Calculated properties

Formula, Space group, Case, Method, Remark, Result, observed
AlCuAg2, P3m1, -, PET-OMat-S (machine-learned potential), -, minimum optical phonon frequency ω_min at the Γ point (imaginary modes negative) 45.80 1/cm, -
ZnCdS2, P3m1, -, GW (G0W0@PBE), -, "theoretical direct gap Eg,dir 2.303 eV", -
AlB2-type YB2, P6/mmm, -, DFT (PBE), -, formation energy -0.58 eV per atom, -
SrZn2PAs, P4mm, -, DFT (PBEsol), doubtful: the gap is so narrow that the bands may be crossed or inverted, "theoretical direct gap Eg,dir 0.230 eV", -
SnHg2Se4, I-42m, -, DFT (r2SCAN), -, formation energy -0.32 eV per atom, -
PtCu2Al, P-3m1, -, DFT (r2SCAN), -, bulk modulus B0 170 GPa, -
4H-ZnS, P63mc, +0.5% biaxial strain in the (0001) plane, DFT (PBE), -, electron effective mass m* 0.17 m0, unstrained ZnS (F-43m): electron mass 0.2 m_e (infrared cyclotron resonance in pulsed fields)
Cs2Ag2F9, C2/m, -, r2SCAN+rVV10, the magnetic order is undecided, maximum atomic magnetic moment μ_max 0.41 μ_B; magnetization 0.05 T; energy change from FM to the most stable non-FM ordering 0.0 meV per magnetic atom, -